DFT results

compound  space group  system  experiment  functional  remark  result
Li₄CrO(PO₄)₂  P1̄  -  -  r²SCAN+U  -  mean Li Bader volume 3.2 Å3; mean Cr Bader volume 6.6 Å3; mean P Bader volume 2.9 Å3; mean O Bader volume 15.4 Å3
V₄Co₃Pd₃  Pm  -  -  DFT (PBEsol)  -  magnetic moment 0.11 Bohr magnetons per atom
Rb₄InHf₃SbO₁₂  P3m1  -  -  DFT (PBEsol)  -  calculated minimum direct energy gap 3.06 eV
amorphous GeO₁.₇₁N₀.₁₉/GaN stack  -  -  -  r²SCAN with hybrid band edges  a learned potential made the glass  valence band offset (VBO, barrier for holes) 1.952 eV
CaNiPtGe2  I-4m2  -  -  r2SCAN meta-GGA  -  imaginary dielectric function ε_2 (interband only) at 0.5 eV 63; imaginary dielectric function ε_2 (interband only) at 0.75 eV 40; imaginary dielectric function ε_2 (interband only) at 1 eV 22; imaginary dielectric function ε_2 (interband only) at 1.25 eV 14; imaginary dielectric function ε_2 (interband only) at 1.5 eV 10; imaginary dielectric function ε_2 (interband only) at 2 eV 8.5
Y₃RuPd₂  P4/mmm  -  -  r2SCAN meta-GGA  -  unscreened free-carrier plasma energy ħω_p 4.78 eV; minimum unscreened ħω_p over polarizations 4.18 eV; energy of the lowest plasmon mode 11.49 eV; plasmonic quality factor −ε_1/ε_2 at 633 nm 0.39; solar absorptance of an opaque sample 39 %; daylight transmittance of a 10 nm film 36 %
Rb2K2BeAs2  R-3m  -  -  r²SCAN+rVV10  -  electron effective mass for density of states calculations 0.29 mₑ; effective density of states in the conduction band at 300 K 3.9e+18 cm^-3; CB1–CB2 separation 1.79 eV; m_h* 2.7 mₑ; hole density-of-states effective mass 6.3 mₑ; valence-band effective DOS at 300 K 4e+20 cm^-3
KCdCO3F  P-6c2  neutral F vacancy, 42-atom cell  undoped KCdCO3F (P-6m2): optical gap 5.11 eV (powder, diffuse reflectance)  HSE06 hybrid DFT  -  calculated widest gap in the density of states around E_F 3.039 eV; calculated highest occupied to lowest unoccupied eigenvalue gap 0.970 eV; total spin moment per cell 1 μB; maximum site-projected spin moment 0.058 μB
TiV₂O₄  Fd3̄m  -  -  r²SCAN+U  -  maximum atomic magnetic moment μ_max 2.13 μB; magnetisation μ_0M 0.00 T; energy gain of the FM state over the most stable alternative spin configuration -210 meV per magnetic atom
CaHf₃N₄  Cmmm  -  -  r2SCAN meta-GGA  -  calculated VBM–CBM gap 0.00 eV
MoTe₃  P2₁/c  -  -  r²SCAN+rVV10  -  hull distance 58 meV atom⁻¹; cohesive energy per atom 3.55 eV atom⁻¹; density 7.16 g/cm³; DFT+SOC formation energy -0.167 eV atom⁻¹
Li₃NbO₄  I4/mmm  biaxially strained by -1.5% in the (110) plane  -  DFT (PBEsol)  without LO-TO splitting  highest optical phonon frequency at Γ 689 cm-1